Simulation summary

Formula; Symmetry; Method; Result; lab value
C5H8NO4Tl; P2_1, no. 4; r2SCAN+rVV10; ΔHf -0.6 eV atom⁻¹; -
Eu3Y(PO4)4; Cm; DFT (r2SCAN); "EFG Vzz (Y) -4.39 ×10²¹ V/m²; asymmetry parameter of the electric field gradient at Y 0.51"; -
C12H12N10O10S2Zn; P-1, no. 2; hybrid DFT (HSE06); "high-frequency dielectric constant ε∞ 2.58; refractive index 1.61; Δn 0.147; reflectance R (hν < Eg) 0.054; optical polarizability 41.2 Å³ per formula unit"; -
LaYPdPt; Amm2; DFT (r2SCAN); "shortest La–Pt bond length 2.95 Å; shortest Pd–Pt bond length 2.96 Å; shortest Y–Pt bond length 3.02 Å"; -
Rb2AsHCl6; Cm; r2SCAN+rVV10 shifted to the HSE06 gap; "absorption threshold for vertical transitions at α = 1 μm⁻¹ 4.44 eV; calculated offset of the absorption onset above the band gap 0.29 eV; absorption threshold for vertical transitions at α = 10 μm⁻¹ 4.60 eV; α_direct at λ = 589 nm 0.00 per μm; limiting efficiency of a 0.5-micrometre-thick solar cell based on the direct absorption spectrum 0.0 %"; -
scheelite-type BaWO4; I41/a; TM; volume 17 Å3/atom; -
CaCuIn5; P4/mmm; DFT (r2SCAN); "imaginary part of the interband dielectric function at 0.5 eV 76; imaginary part of the interband dielectric function at 0.75 eV 54; imaginary part of the interband dielectric function at 1 eV 41; imaginary part of the interband dielectric function at 1.25 eV 35; imaginary part of the interband dielectric function at 1.5 eV 35; imaginary part of the interband dielectric function at 2 eV 21"; -
antiperovskite Sr3NSb; Pm-3m, no. 221; hybrid DFT (HSE06); calculated min. direct gap 0.973 eV; band gap = 1.15 eV (powder, diffuse reflectance)
MgPd5Au6; Cmmm, no. 65; DFT (r2SCAN); "palladium 4d occupation number per atom 9.5; barycentre of the filled part of the Pd 4d band referenced to the Fermi energy -2.19 eV; gold 5d occupation number per atom 9.7; barycentre of the filled part of the Au 5d band referenced to the Fermi energy -4.28 eV"; -
Ba2ZnGe2OS6; P-421m; DFT (r2SCAN); "maximum thickness-shear electromechanical coupling coefficient k² 1.8 %; maximum effective transverse piezoelectric coefficient e31,f 0.19 C/m²; energy-harvesting figure of merit FOM_max 0.5 GPa"; -
RhPt2Ag; R-3m; DFT (r2SCAN); "unscreened plasma energy of the conduction electrons 6.50 eV; smallest principal value of unscreened ħω_p 4.70 eV; −Re(ε)/Im(ε) at a wavelength of 633 nm 0.81; percentage of solar radiation absorbed by an opaque slab 23 %; daylight transmittance of a 10 nm film 20 %; hyperbolic window width 0.00 eV"; -
Pd2CuZn; P4/mmm; DFT (r2SCAN); density of states at the Fermi energy 0.18 per eV per atom; -